At the PET-OMat-S (machine-learned potential) level, monoclinic zirconium tungsten tin selenide ZrWSn₂Se₈ (space group C2/m, monoclinic) shows a modulus of rigidity (Hill average) of 17.22 GPa, a modulus of elasticity (Hill average) of 43.03 GPa, a frequency of the highest optical mode at Γ in the computed cell of 221.9 cm^-1, a Poisson's ratio (Voigt–Reuss–Hill average) of 0.249, a polycrystalline longitudinal elastic wave velocity vl of 2.991 km/s and a S-wave velocity of the polycrystalline material of 1.729 km/s.

According to vdW-DF-cx, cubic Li₄H₃I (space group Pm3̄m, cubic) has a modulus of rigidity (Hill average) of 18.76 GPa, a modulus of elasticity (Hill average) of 44.19 GPa, a frequency of the highest optical mode at Γ in the computed cell of 619.8 cm^-1, a Poisson's ratio (Voigt–Reuss–Hill average) of 0.177, a polycrystalline longitudinal elastic wave velocity vl of 4.907 km/s and a S-wave velocity of the polycrystalline material of 3.073 km/s.

At the GGA-PBEsol level, zinc-blende BeSe (space group F4̄3m, cubic) shows a modulus of rigidity (Hill average) of 53.80 GPa, a modulus of elasticity (Hill average) of 131.8 GPa, a stiffness matrix element C11 of 131.6 GPa, a stiffness matrix element C12 of 54.28 GPa and a stiffness matrix element C44 of 67.12 GPa.

According to PET-OMAD-S (machine-learned potential), L12 YPd3 (space group Pm-3m) has a modulus of rigidity (Hill average) of 57.31 GPa, a modulus of elasticity (Hill average) of 150.8 GPa, a stiffness matrix element C11 of 193.0 GPa, a stiffness matrix element C12 of 108.5 GPa, a stiffness matrix element C44 of 70.30 GPa and a Poisson's ratio (Voigt–Reuss–Hill average) of 0.316.

According to GGA-PBEsol, Ba3CaS4 (space group Pm-3m) has a modulus of rigidity (Hill average) of 27.99 GPa, a modulus of elasticity (Hill average) of 70.57 GPa, a frequency of the highest optical mode at Γ in the computed cell of 203.3 cm^-1, a Poisson's ratio (Voigt–Reuss–Hill average) of 0.261, a polycrystalline longitudinal elastic wave velocity vl of 4.625 km/s and a S-wave velocity of the polycrystalline material of 2.631 km/s.

According to PET-OMAD-S (machine-learned potential), A15 IrNb₃ has a modulus of rigidity (Hill average) of 85.27 GPa, a modulus of elasticity (Hill average) of 224.8 GPa, a stiffness matrix element C11 of 358.0 GPa, a stiffness matrix element C12 of 129.7 GPa, a stiffness matrix element C44 of 70.05 GPa and a Poisson's ratio (Voigt–Reuss–Hill average) of 0.318.

According to GGA-PBEsol, cubic Ag (space group Fm3̄m, cubic) (remark: doubtful) has a modulus of rigidity (Hill average) of 35.59 GPa, a modulus of elasticity (Hill average) of 97.10 GPa, a stiffness matrix element C11 of 144.6 GPa, a Poisson's ratio (Voigt–Reuss–Hill average) of 0.364, a polycrystalline longitudinal elastic wave velocity vl of 3.933 km/s and a S-wave velocity of the polycrystalline material of 1.817 km/s. As measured, it has a shear modulus of 30 GPa (bulk), a Young's modulus of 82.7 GPa (isotropic), a C11 of 120 GPa (fcc, single crystal, 298 K), a Poisson's ratio of 0.367 (293 K, isotropic aggregate), a longitudinal speed of sound of 3.65 km/s (polycrystal, 295 K) and a transverse speed of sound of 1610 m/s (298 K).

At the PET-OMAD-S (machine-learned potential) level, hexagonal lanthanum scandium oxide LaScO₃ (space group P6̄m2, hexagonal) shows a modulus of rigidity (Hill average) of 37.42 GPa, a modulus of elasticity (Hill average) of 102.0 GPa, a stiffness matrix element C11 of 160.6 GPa, a stiffness matrix element C12 of 112.0 GPa, a stiffness matrix element C13 of 64.24 GPa and a stiffness matrix element C33 of 347.4 GPa.

According to MACE-MPA-0 (machine-learned potential), trigonal vanadium molybdenum aluminum nitride V₃MoAl₂N₂ (space group P3m1, trigonal) has a modulus of rigidity (Hill average) of 94.06 GPa, a modulus of elasticity (Hill average) of 245.7 GPa, a stiffness matrix element C11 of 312.7 GPa, a stiffness matrix element C12 of 124.0 GPa, a stiffness matrix element C13 of 174.2 GPa and a stiffness matrix element C33 of 348.0 GPa.

According to PET-OMAD-S (machine-learned potential), tetragonal gallium aluminum antimonide Ga₃AlSb₄ (space group P4̄m2, tetragonal) has a modulus of rigidity (Hill average) of 26.92 GPa, a modulus of elasticity (Hill average) of 68.09 GPa, a stiffness matrix element C11 of 89.26 GPa, a stiffness matrix element C12 of 18.96 GPa, a stiffness matrix element C13 of 36.33 GPa and a stiffness matrix element C33 of 72.22 GPa.

At the GGA-PBEsol level, zinc-blende HgSe (space group F-43m) shows a modulus of rigidity (Hill average) of 14.20 GPa, a modulus of elasticity (Hill average) of 39.01 GPa, a stiffness matrix element C11 of 61.33 GPa, a stiffness matrix element C12 of 46.63 GPa, a stiffness matrix element C44 of 22.02 GPa and a frequency of the highest optical mode at Γ in the computed cell of 166.2 cm^-1. When it is measured, the shear modulus is 14.8 GPa (isotropic average of measured elastic constants), the C11 is 61 GPa (300 K), the C12 is 46.4 GPa (ultrasonic) and the C44 is 22.7 GPa (ultrasonic wave velocities).

According to GGA-PBEsol, chalcopyrite-type NaPN₂ has a modulus of rigidity (Hill average) of 85.24 GPa, a modulus of elasticity (Hill average) of 211.0 GPa, a stiffness matrix element C11 of 290.8 GPa, a stiffness matrix element C12 of 41.45 GPa and a stiffness matrix element C13 of 99.77 GPa.